Benchmark for Ni3S4 (Fd-3m)

Formation energy
- calculated, BEEF-vdW: -0.334 eV/atom
- calculated, revTPSS: -0.314 eV/atom
- calculated, hybrid DFT (HSE06): -0.491 eV/atom
- calculated, PBE0: -0.483 eV/atom
- calculated, MS2: -0.409 eV/atom
- calculated, DFT-PBEsol: -0.479 eV/atom
- calculated, DFT (LDA): -0.603 eV/atom
- calculated, DFT (r2SCAN): -0.484 eV/atom
- calculated, r2SCAN+D4: -0.516 eV/atom
- calculated, DFT-PBE: -0.386 eV/atom
- calculated, B3LYP: -0.443 eV/atom
- calculated, MACE-MPA-0 (a learned potential that was trained on PBE), at its own relaxed structure and not DFT's: -0.373 eV/atom
- calculated, MACE-MPA-0 (machine-learned potential): -0.383 eV/atom
- calculated, OFR2: -0.474 eV/atom
- expt.: -301.2 kJ/mol, or -0.446 eV/atom (formation enthalpy, 298 K)

Lattice constant a
- calculated, vdW-DF2: 9.785 Å
- calculated, revTPSS: 9.372 Å
- calculated, vdW-DF3-opt2: 9.399 Å
- calculated, DFT (r2SCAN): 9.388 Å
- calculated, DFT (LDA): 9.221 Å
- calculated, r2SCAN+D4: 9.375 Å
- calculated, DFT-PBE: 9.458 Å
- calculated, r2SCAN+rVV10: 9.38 Å
- calculated, B3LYP: 9.76 Å
- calculated, hybrid DFT (HSE06): 9.615 Å
- calculated, r2SCAN-L: 9.45 Å
- calculated, AM05: 9.304 Å
- calculated, vdW-DF-cx: 9.353 Å
- calculated, DFT-PBEsol: 9.307 Å
- expt.: 9.48 Å
- expt.: 9.457 Å (polydymite)
- expt.: 9.476 Å (spinel)
- expt.: 9.471 Å

Highest zone-center phonon (calculated without LO-TO splitting)
- calculated, DFT (r2SCAN): 407 cm⁻¹
- expt.: 375 cm⁻¹ (Raman)

Volume
- calculated, OFR2: 14.67 Å³/atom
- calculated, HSEsol: 15.1 Å³/atom
- calculated, BLYP: 16.15 Å³/atom
- calculated, DFT-PBE: 15.11 Å³/atom
- calculated, RPBE: 15.58 Å³/atom
- calculated, MACE-MPA-0 (a learned potential that was trained on PBE), at its own relaxed structure and not DFT's: 15.18 Å³/atom
- calculated, PBE0: 15.87 Å³/atom
- calculated, DFT (r2SCAN): 14.92 Å³/atom
- calculated, DFT-PBEsol: 14.4 Å³/atom
- calculated, revPBE: 15.44 Å³/atom
- calculated, DFT (LDA): 13.96 Å³/atom
- calculated, vdW-DF2: 16.73 Å³/atom
- calculated, MACE-MPA-0 (machine-learned potential): 15.17 Å³/atom
- calculated, hybrid DFT (HSE06): 15.87 Å³/atom
- expt.: 15.10 Å³/atom (diffraction)

Density
- calculated, DFT-PBEsol: 5.013 g/cm³
- calculated, DFT (r2SCAN): 4.84 g/cm³
- calculated, DFT-PBE: 4.78 g/cm³
- calculated, r2SCAN+rVV10: 4.9 g/cm³
- expt.: 4.7458 g/cm³ (300 K)
- expt.: 4.77 g/cm³ (cubic, 298 K)
- expt.: 4.7 g/cm³